DFT results

According to r2SCAN meta-GGA, monoclinic Y2C2Te in C2/m has a cell volume per atom of 19.9 Å³/atom. According to r2SCAN+rVV10, cubic LiVRhGa in F-43m has a formation energy of -0.48 eV/atom. According to DFT (PBE), tetragonal Mg2HfZrO6 in P4/mmm has a theoretical bandgap of 0.79 eV. In experiments on KNiPO4 (Pna21), the volume is 14.12 Å³/atom (diffraction). At the r2SCAN+U level, orthorhombic KNiPO4 in Pna21 shows a cell volume per atom of 13.9 Å³/atom. At the DFT (PBEsol) level, Li3Ba4Ge3As2 in Pmm2 shows a current spin polarization P (majority minus minority) of 0.0 % and an intermediate plasma frequency ω_p normalized to the smallest ω_p of 4.7. According to r2SCAN meta-GGA, cubic AuZn in Pm-3m (in the CuZn lattice) has a room-temperature resistivity of 3.0 micro-ohm cm. At the a fit to the RPA's screening (on r2SCAN's bands) level, InAlS3 in Cc shows an inverse screening length of 1.24 Å⁻¹. At the DFT (PBEsol) level, trigonal NiCuAl3 in P3m1 shows a room-temperature resistivity of 4.9 micro-ohm cm.